DFT results

r2SCAN run on Zn5Ti (#71) finished: field gradient Vzz (Ti) = -2.60 ×10²¹ V/m², field gradient's asymmetry (Ti) = 0.64, quadrupole coupling size (Ti) = 15.5 MHz, highest NQR line (Ti) = 3.18 MHz
r2SCAN+U run on U3O8 (Ama2) finished: formation energy = -3.37 eV/atom; vs measured: U3O8 (Amm2): formation enthalpy -3536 kJ/mol (298 K, combustion calorimetry)
r2SCAN+rVV10 run on Zn2CdCaSe4 (#82) finished: shear modulus = 13 GPa, Young's modulus = 36 GPa
HSE06+BSE run on C8H10N2O6 (#1), +2.4% strain applied along the [100] axis finished: binding energy of the lowest direct exciton = 2.432 eV
HSE06 with spin–orbit coupling run on In0.375Al0.25Ga0.375As0.375Sb0.625/In0.4375Al0.375Ga0.1875As0.75Sb0.25 heterojunction, (001) orientation, at the in-plane lattice constant of GaAs0.375Sb0.625 finished: electron barrier from the first layer into the second = -0.216 eV, hole barrier from the first layer into the second = 0.367 eV, calculated first layer's gap = 0.740 eV, calculated second layer's gap = 0.891 eV
r2SCAN+rVV10 with HSE06 band edges run on HgLiCsTe2 (#119), point defect La_Hg, optimal growth conditions for forming the defect finished: formation energy with Fermi level at valence band top (charge +1) = 0.59 eV, formation energy with Fermi level at valence band top (charge 0) = 2.08 eV
r2SCAN with spin–orbit coupling run on GaNiFeNb (#119) finished: orbital moments (spins along c, Fe) = 0.028 μB, orbital moments (spins along c, Ni) = 0.015 μB, orbital moments (spins along a, Ni) = 0.005 μB
HSE06 run on rutile manganous fluoride (#136) finished: electronic permittivity = 2.28, refractive index = 1.51, birefringence = 0.028, reflectance below the gap = 0.041, electronic polarisability = 2.83 Å³ per formula unit; vs measured: electronic permittivity 2.25 (rutile, single crystal, along c, infrared reflectivity), refractive index 1.476 (rutile, single crystal), size of the birefringence 0.029 (at 632 nm)